crystal; space group; case; method; volume per atom [Å³/atom]; experiment
β-vanadium(V) oxide; -; -; DFT (LDA); 10.8; V2O5 (Pmmn): volume = 12.80 Å³/atom (292 K, diffraction)
triclinic GaSb2Te2Cl4; #2; -; r²SCAN+rVV10; 30.4; volume = 30.49 Å³/atom (123 K, diffraction)
rock-salt TaC; Fm-3m; -0.8% biaxial strain in the (110) plane; PET-OMat-S (machine-learned potential); 11.1; unstrained TaC (Fm-3m): volume = 11.04 Å³/atom (diffraction)
orthorhombic Sn2STe; #31; -; rVV10; 30.2; -
hexagonal Ba2AuCuAs2; #187; at 2 GPa; DFT-PBEsol; 25.0; -
SrHOCl; P63mc; +1.5% biaxial strain in the (11-20) plane; MACE-MPA-0 (machine-learned potential); 19.7; -
monoclinic SrInSn4; #12; -; DFT-PBEsol; 28.2; -
Cd2TaN3; Cmc21; -; DFT (r2SCAN); 15.4; -
rhombohedral Zr6Ta2NbC2N7; #160; -; DFT (r2SCAN); 11.7; -
rhombohedral HfSi2N4; #166; -; HSE06+D3; 10.5; -
monoclinic CsNaCoBr4; #11; -; r²SCAN+U+rVV10; 32.5; -
cubic Li2PdSn; #216; -; DFT (r2SCAN); 15.9; -